First-principles data

r2SCAN+rVV10 run on triclinic MnBr2F8 (space group P-1) finished: closest Mn–F contact distance = 1.77 angstrom, closest Br–F contact distance = 1.85 angstrom
DFT-HSE06 run on orthorhombic CaZn3O4 (space group Amm2) finished: ε_inf = 3.73, refraction index = 1.93, optical birefringence = 0.051, R (below E_g) = 0.101, electronic contribution to the polarizability = 11.4 Å³ per formula unit
DFT-r2SCAN run on monoclinic ordered GeS0.5Se1.5 (space group C2) finished: lowest zone-centre optic mode frequency (negative when imaginary) = 57.86 cm⁻¹, average lattice thermal conductivity at 300 K = 4.085 W/(m K), Tr(κ_L)/3 at 300 K with zero isotopic mass variance = 4.218 W/(m K)
DFT-PBEsol run on YInGa2N4 (space group I-4) finished: lowest zone-centre optic mode frequency (negative when imaginary) = 148.9 cm⁻¹, average electronic part of the relative permittivity = 7.031, static refractive index n(0) averaged over directions = 2.652
r2SCAN+U shifted to the HSE06 gap run on tetragonal CrNb2O6 (space group P4_2/mnm) finished: RI (long-wavelength limit) = 2.74, ε_inf = 7.51, index of refraction at 589 nm = 2.97, long-wavelength birefringence = 0.472, refractive-index anisotropy at 589 nm = 1.025, direct absorption onset at α = 1 μm⁻¹ = 1.27 eV
DFT-r2SCAN run on Au2Bi (space group Fd-3m) finished: reflectance at 450 nm = 57 %, reflectance at 550 nm = 52 %, reflectance at 633 nm = 52 %, reflectance at 650 nm = 53 %
DFT-HSE06 run on θ-Al2O3 (space group C2/m), F on O's site next to interstitial H finished: association energy (energy released on pairing) for (F_{O}–H_{i})^2+ formed from F_{O}^+ + H_{i}^+ = -0.47 eV, association energy (energy released on pairing) for (F_{O}–H_{i})^0 formed from F_{O}^+ + H_{i}^- = 0.95 eV, association energy (energy released on pairing) for (F_{O}–H_{i})^2- formed from F_{O}^- + H_{i}^- = 0.03 eV
r2SCAN+rVV10 with HSE06 band edges run on tetragonal ordered CdSe0.5S0.5 (space group P-4m2), selenium self-interstitial finished: number of unpaired spins in charge state +2 = 0.00, number of unpaired spins in charge state +1 = 1, number of unpaired spins in charge state 0 = 0.00
DFT-r2SCAN run on monoclinic RhSbP (space group P2_1/c) finished: V_zz(Rh) = -6.02 ×10²¹ V/m², Rh quadrupolar asymmetry parameter η_Q = 0.83, V_zz(Sb) = -9.83 ×10²¹ V/m², Sb quadrupolar asymmetry parameter η_Q = 0.97, size of the Sb NMR quadrupolar coupling C_Q = 129 MHz, Sb NQR frequency ν_NQR (highest line) = 34.3 MHz
DFT-r2SCAN run on orthorhombic FeRh5Ir6 (space group Immm) finished: maximum spin moment within an atomic sphere = 3.24 μ_B
DFT-PBEsol run on hexagonal MnB2 (space group P6/mmm) finished: compression modulus = 260 GPa; vs measured: bulk modulus = 169.9 GPa (powder, X-ray diffraction in a diamond anvil cell)
DFT-r2SCAN run on Y3CuGa12 (space group P4/mmm) finished: reflectance at 450 nm = 71 %, reflectance at 550 nm = 72 %, reflectance at 633 nm = 72 %, reflectance at 650 nm = 72 %
DFT-HSE06 run on orthorhombic CeAm2P3 (space group Immm) finished: calculated E_gap = 0.00 eV
DFT-r2SCAN run on orthorhombic Fe(N2H4)(PO4) (space group Pccn) finished: AFM–PM transition temperature T_N = 71 K, magnetic transition temperature (MFA) = 115 K, paramagnetic Curie–Weiss temperature = -168 K, bandwidth of the spin-wave dispersion = 14 meV, maximum spin-wave velocity = 8.5 km s⁻¹, magnon velocity (minimum) = 3.6 km s⁻¹
DFT-r2SCAN run on Pt5Au4 (space group I4/mmm) finished: magnetization M = 0.00 μB/atom
DFT-r2SCAN run on tetragonal YIrC (space group P4_2/mmc) finished: average Bader volume per Y atom = 13.9 Å³, average Bader volume per Ir atom = 23.6 Å³, average Bader volume per C atom = 12.1 Å³
r2SCAN + SOC run on SiAs4Se8 (space group F-43m), electrons (remark: The undoped crystal's own electrons and holes change the coefficient by 10 μV/K or more up to 10¹⁹ per cm³ at 900 K, and the second set's often at heavier doping and lower temperature too. Those values hang on the gap, and on giving electrons and holes the same relaxation time. r2SCAN usually makes a gap too narrow. HSE06 gives these bands a gap of 0.98 eV) finished: Seebeck coefficient S at T = 900 K and doping concentration 1e+18 cm⁻³ = -248 uV/K, Seebeck coefficient S at T = 900 K and doping concentration 1e+19 cm⁻³ = -353 uV/K, Seebeck coefficient S at T = 900 K and doping concentration 1e+20 cm⁻³ = -190 uV/K, Seebeck coefficient S at T = 900 K and doping concentration 1e+21 cm⁻³ = -54 uV/K
r2SCAN+rVV10 run on a-In0.5Zn0.22Sn0.2Ga0.08O1.49 (remark: a learned potential made the glass) finished: dens. = 6.467 g/cm³, Young modulus = 108.601 GPa, mean cation coordination number = 5.303, average distance between bonded atoms = 2.091 angstrom, per-atom formation energy = -1.756 eV/atom
r2SCAN + SOC run on MoMnIr2 (space group P4/mmm) finished: spin-only magnetisation = 0.29 T
PBEsol with the coupling to phonons run on rhombohedral SnAsTe3 (space group R3m) (remark: relaxed again to a c axis 7% shorter than its try's) finished: Sommerfeld constant γ = 10.03 mJ/(mol K²)
r2SCAN+rVV10 run on rhombohedral ZrNbC2 (space group R-3m) finished: mean atomic volume = 12.0 Å^3/atom
r2SCAN+U run on rhombohedral NaNi2AtO6 (space group R3) finished: magnetization M = 0.00 μB/atom
r2SCAN+rVV10 run on Ho2GeI2 (space group R-3m) finished: DOS effective mass m_d* of the conduction band = 1.8 mₑ, effective density of states at the conduction band edge at 300 K = 6e+19 cm^-3, energy of the next conduction band above the lowest one = 2.47 eV, hole effective mass m_p* = 0.83 mₑ, m*_DOS,h = 1.8 mₑ, N_v at 300 K = 6.1e+19 cm^-3
DFT-r2SCAN run on UCu4Al8 (space group I4/mmm) finished: abs(m_spin) on U (SOC) = 2.31 μ_B